YAu$_{4}$Li$_{2}$ (I4/mmm) by PET-OMAD-S (machine-learned potential) (remark: without LO-TO splitting) -> highest zone-center phonon 440 cm-1
YNbO$_{4}$ (C2/m) by PET-OMat-S+D3(BJ) (machine-learned potential) (remark: without LO-TO splitting) -> highest zone-center phonon 838 cm-1 [experimental value: YNbO4 (M fergusonite (monoclinic), C2/c): highest zone-centre phonon 815 cm⁻¹ (powder, Raman-active modes only, Raman spectroscopy)]
Na3Cr2H9 (P-3m1) by r2SCAN (remark: has imaginary modes; without LO-TO splitting) -> highest zone-center phonon 1890 cm-1
Au$_{2}$GaAlO$_{4}$ (Pnnm) by r2SCAN (remark: without LO-TO splitting) -> highest zone-center phonon 730 cm-1
K2CuF4 (Cmce) by r2SCAN (remark: without LO-TO splitting) -> highest zone-center phonon 482 cm-1
β-Mg$_{2}$V$_{2}$O$_{7}$ by r2SCAN (remark: without LO-TO splitting) -> highest zone-center phonon 1040 cm-1
Rb$_{4}$KH$_{5}$ (R$\bar{3}$m), -3% biaxial strain in the (0001) plane by PBEsol (remark: without LO-TO splitting) -> highest zone-center phonon 776 cm-1
Hf3SnO8 (I-42m), +3.6% biaxial strain in the (001) plane, other dimensions held by PBEsol (remark: without LO-TO splitting) -> highest zone-center phonon 641 cm-1
PbCu$_{2}$GeO$_{4}$ (I222) by MACE-MPA-0 (machine-learned potential) (remark: without LO-TO splitting) -> highest zone-center phonon 599 cm-1
Sr$_{2}$ZnAs$_{2}$ (P3m1) by PBEsol (remark: without LO-TO splitting) -> highest zone-center phonon 191 cm-1
zinc-blende MgSe (F$\bar{4}$3m), +3% biaxial strain in the (001) plane, other dimensions held by r²SCAN+D3(BJ) (remark: without LO-TO splitting) -> highest zone-center phonon 256 cm-1
La$_{2}$ZrScGe$_{2}$ (Immm), at 8 GPa by PET-OMAD-S (machine-learned potential) (remark: without LO-TO splitting) -> highest zone-center phonon 266 cm-1
In3N2P (P3m1), +3% uniaxial strain along [11-20], other dimensions held by SevenNet-0 (machine-learned potential) (remark: without LO-TO splitting) -> highest zone-center phonon 467 cm-1
Ba$_{2}$RuInO$_{6}$ (Fm$\bar{3}$m) by SevenNet-0 (machine-learned potential) (remark: not the ground state; without LO-TO splitting) -> highest zone-center phonon 704 cm-1
Ba2CuAu (P63/mmc), -1.5% uniaxial strain along [1-100] by r2SCAN (remark: without LO-TO splitting) -> highest zone-center phonon 140 cm-1
Ni$_{2}$CuGa (I4/mmm) by r2SCAN (remark: without LO-TO splitting) -> highest zone-center phonon 275 cm-1
BeP2O6 (C2221) by r2SCAN (remark: has imaginary modes; without LO-TO splitting) -> highest zone-center phonon 1406 cm-1
brookite TiO$_{2}$, -1.6% uniaxial strain along [001] by r2SCAN (remark: without LO-TO splitting) -> highest zone-center phonon 872 cm-1 [experimental value: unstrained TiO2 (rutile, P42/mnm): highest zone-centre phonon 826 cm⁻¹ (Raman-active B2g mode)]
V$_{2}$NbFe (P4/mmm) by PBEsol (remark: without LO-TO splitting) -> highest zone-center phonon 295 cm-1
CaO$_{2}$ (Cmcm) by r2SCAN (remark: without LO-TO splitting) -> highest zone-center phonon 886 cm-1
Ag$_{7}$Ni$_{3}$ (C2/m) by MACE-MPA-0 (machine-learned potential) (remark: without LO-TO splitting) -> highest zone-center phonon 178 cm-1
half-Heusler NbFeSb by r2SCAN (remark: without LO-TO splitting) -> highest zone-center phonon 266 cm-1
Hf$_{2}$SnS$_{5}$Se (Cm) by rVV10 (remark: without LO-TO splitting) -> highest zone-center phonon 313 cm-1
antiperovskite La3InN (Pm-3m), +3% biaxial strain in the (001) plane by PBEsol (remark: without LO-TO splitting) -> highest zone-center phonon 338 cm-1
Ti2NbSi2 (P4/mbm), -1.5% uniaxial strain along [110] by PET-OMat-S (machine-learned potential) (remark: without LO-TO splitting) -> highest zone-center phonon 473 cm-1
SrAgO$_{2}$ (P4/mmm), +1.6% uniaxial strain along [001], other dimensions held by PBEsol (remark: without LO-TO splitting) -> highest zone-center phonon 564 cm-1
Ge$_{4}$S$_{3}$Te (Amm2) by PBEsol (remark: without LO-TO splitting) -> highest zone-center phonon 250 cm-1
Y$_{3}$In$_{3}$TiS$_{8}$ (R$\bar{3}$m) by r²SCAN+rVV10 (remark: without LO-TO splitting) -> highest zone-center phonon 293 cm-1
GaAl$_{6}$P$_{6}$As (R3m) by r2SCAN (remark: without LO-TO splitting) -> highest zone-center phonon 487 cm-1
RbNbO(AsO4)Cl (P4/nmm) by r2SCAN (remark: without LO-TO splitting) -> highest zone-center phonon 988 cm-1
Al4CN2O (I-42m) by r2SCAN (remark: without LO-TO splitting) -> highest zone-center phonon 843 cm-1
InVO$_{4}$ (I4$_{1}$/amd) by r2SCAN (remark: without LO-TO splitting) -> highest zone-center phonon 927 cm-1 [experimental value: InVO4 (Cmcm): highest zone-centre phonon 918 cm⁻¹ (Raman)]